Simulation summary

Task: estimate the r2SCAN result for Cu4In (Imma).
Answer: energy above the convex hull 42 meV/atom, E_coh per atom 3.58 eV atom⁻¹, density of states at the Fermi level 0.30 per eV per atom, bare electronic specific heat coefficient γ 3.55 mJ/(mol K²) and mass per unit volume 9.12 g/cc

Task: estimate the r²SCAN+rVV10 result for Sr2GeSe4 (Ama2).
Answer: S_vib at 50 K 46.2 J/(mol K), S_vib at 100 K 116.9 J/(mol K), S_vib at 200 K 217.0 J/(mol K), S_vib at 298 K 282.1 J/(mol K), S_vib at 600 K 401.8 J/(mol K) and S_vib at 1000 K 490.0 J/(mol K)

Task: estimate the PBEsol+DMFT result for the (11-20) facet of CoAg2Cu (R3m) (5.4 Å film).
Answer: γel 91.84 mJ/(mol K²)

Q: What does r2SCAN give for TmSc2Cu (Pnma)?
A: The energy above the convex hull is 36 meV/atom, the density of states at the Fermi level is 0.79 per eV per atom, the bare electronic specific heat coefficient γ is 7.48 mJ/(mol K²) and the mass per unit volume is 5.97 g/cc.

Task: estimate the r²SCAN+rVV10 result for amorphous Si46Se54 (remark: a learned potential made the glass).
Answer: vibrational entropy (300 K) 3.78 k_B per atom and zero-point energy 43.2 meV/atom

Measurements on BaRh2P2 (I4/mmm) find a Sommerfeld coefficient of 9.2 mJ/(mol K²) (from 0.5 to 1.0 K, by heat capacity, on single crystals).
Q: What does r2SCAN give for BaRh2P2 (I4/mmm)?
A: The superconducting gap Δ is 0.27 meV, the relative spread of SC gap values is 74 %, the superconducting London penetration depth is 57 nm, the coherence length in the superconducting state is 240 nm, the phonon-enhanced Sommerfeld coefficient is 11 mJ/(K² mol of formula units) and the total DOS at the Fermi level (both spins) is 0.63 per eV per atom.

Q: What does r2SCAN give for ZrFe2P2 (P-3m1)?
A: The energy above the convex hull is 55 meV/atom, the E_coh per atom is 5.14 eV atom⁻¹, the density of states at the Fermi level is 0.62 per eV per atom, the bare electronic specific heat coefficient γ is 7.30 mJ/(mol K²) and the mass per unit volume is 5.95 g/cc.

Q: What does r²SCAN+U give for Co5AlO8 (R-3m)?
A: The S_vib at 50 K is 4 J/(mol K), the S_vib at 100 K is 28 J/(mol K), the S_vib at 200 K is 106 J/(mol K), the S_vib at 298 K is 188 J/(mol K), the S_vib at 600 K is 385 J/(mol K) and the S_vib at 1000 K is 553 J/(mol K).

Task: estimate the r2SCAN result for CoNi6Zn3 (P21/m).
Answer: energy above the convex hull 60 meV/atom, E_coh per atom 3.80 eV atom⁻¹, density of states at the Fermi level 0.69 per eV per atom, bare electronic specific heat coefficient γ 16.3 mJ/(mol K²) and mass per unit volume 9.01 g/cc

Q: What does r2SCAN give for Ba8Au3N (C222)?
A: The energy above the convex hull is 40 meV/atom, the E_coh per atom is 3.14 eV atom⁻¹, the density of states at the Fermi level is 0.66 per eV per atom, the bare electronic specific heat coefficient γ is 18.6 mJ/(mol K²), the mass per unit volume is 5.14 g/cc and the SOC-corrected formation energy is -0.528 eV atom⁻¹.

Q: What does r2SCAN give for ordered BeSn0.5Si0.5P2 (I-4)?
A: The S_vib at 50 K is 4.4 J/(mol K), the S_vib at 100 K is 17.6 J/(mol K), the S_vib at 200 K is 49.2 J/(mol K), the S_vib at 298 K is 77.2 J/(mol K), the S_vib at 600 K is 138.0 J/(mol K) and the S_vib at 1000 K is 186.8 J/(mol K).

Q: What does r2SCAN give for Ti4Rh4Pt5 (I4/m)?
A: The energy above the convex hull is 70 meV/atom, the E_coh per atom is 6.13 eV atom⁻¹, the density of states at the Fermi level is 0.52 per eV per atom, the bare electronic specific heat coefficient γ is 15.9 mJ/(mol K²), the mass per unit volume is 13.6 g/cc and the SOC-corrected formation energy is -0.823 eV atom⁻¹.

Task: estimate the r2SCAN result for SrLaGaGe (Amm2).
Answer: energy above the convex hull 73 meV/atom, E_coh per atom 3.85 eV atom⁻¹, density of states at the Fermi level 0.32 per eV per atom, bare electronic specific heat coefficient γ 3.00 mJ/(mol K²) and mass per unit volume 5.38 g/cc

Q: What does r2SCAN give for BiAlRuO6 (P42nm)?
A: The constant-volume heat capacity at 50 K is 17.1 J/(mol K), the constant-volume heat capacity at 100 K is 55.8 J/(mol K), the constant-volume heat capacity at 200 K is 125.1 J/(mol K), the constant-volume heat capacity at 298 K is 164.7 J/(mol K), the constant-volume heat capacity at 600 K is 206.1 J/(mol K) and the constant-volume heat capacity at 1000 K is 217.8 J/(mol K).

Task: estimate the r2SCAN result for ScRuRhSi2 (I-4m2).
Answer: energy above the convex hull 0.0 meV/atom, E_coh per atom 6.01 eV atom⁻¹, density of states at the Fermi level 0.33 per eV per atom, bare electronic specific heat coefficient γ 3.90 mJ/(mol K²) and mass per unit volume 6.53 g/cc

Task: estimate the r2SCAN result for Ni7Rh3 (C2/m).
Answer: energy above the convex hull 16 meV/atom, E_coh per atom 4.88 eV atom⁻¹, density of states at the Fermi level 1.08 per eV per atom, bare electronic specific heat coefficient γ 25.6 mJ/(mol K²) and mass per unit volume 10.19 g/cc

Q: What does r2SCAN give for YSc2Hf (C2/m)?
A: The energy above the convex hull is 79 meV/atom, the E_coh per atom is 4.56 eV atom⁻¹, the density of states at the Fermi level is 0.99 per eV per atom, the bare electronic specific heat coefficient γ is 9.32 mJ/(mol K²), the mass per unit volume is 5.62 g/cc and the SOC-corrected formation energy is 0.076 eV atom⁻¹.

Q: What does PBEsol+DMFT give for ordered Fe2Ga2Si0.5Ge0.5 (C2/m) (remark: not the ground state; doubtful: the result may owe much to the strain of another method's geometry)?
A: The γel is 28.545 mJ/(mol K²).

Task: estimate the r2SCAN result for Pr2Zn5Pb (Cmcm) (remark: 4f levels left out).
Answer: energy above the convex hull 6 meV/atom, density of states at the Fermi level 0.41 per eV per atom, bare electronic specific heat coefficient γ 7.68 mJ/(mol K²), mass per unit volume 7.97 g/cc and SOC-corrected formation energy -0.460 eV atom⁻¹

Q: What does r2SCAN give for Zr4SiC2 (Cmcm)?
A: The energy above the convex hull is 58 meV/atom, the E_coh per atom is 6.99 eV atom⁻¹, the density of states at the Fermi level is 0.44 per eV per atom, the bare electronic specific heat coefficient γ is 7.28 mJ/(mol K²) and the mass per unit volume is 6.11 g/cc.

Task: estimate the r2SCAN result for Zr3AuO (Cmcm).
Answer: energy above the convex hull 0.0 meV/atom, E_coh per atom 6.12 eV atom⁻¹, density of states at the Fermi level 0.65 per eV per atom, bare electronic specific heat coefficient γ 7.60 mJ/(mol K²), mass per unit volume 9.24 g/cc and SOC-corrected formation energy -1.475 eV atom⁻¹

Task: estimate the r²SCAN+rVV10 result for ordered YTe0.5Se0.25S0.25 (P2/m).
Answer: energy above the convex hull 40 meV/atom, E_coh per atom 5.40 eV atom⁻¹, density of states at the Fermi level 0.31 per eV per atom, bare electronic specific heat coefficient γ 1.46 mJ/(mol K²), mass per unit volume 5.86 g/cc and SOC-corrected formation energy -1.871 eV atom⁻¹

Task: estimate the r2SCAN result for ScFe6Sn6 (P6/mmm).
Answer: S_vib at 50 K 39 J/(mol K), S_vib at 100 K 143 J/(mol K), S_vib at 200 K 321 J/(mol K), S_vib at 298 K 439 J/(mol K), S_vib at 600 K 660 J/(mol K) and S_vib at 1000 K 824 J/(mol K)

Q: What does PBEsol+DMFT give for Co4Ag3 (R-3m) (+0.75% uniaxial strain along [11-20])?
A: The γel is 115.29 mJ/(mol K²).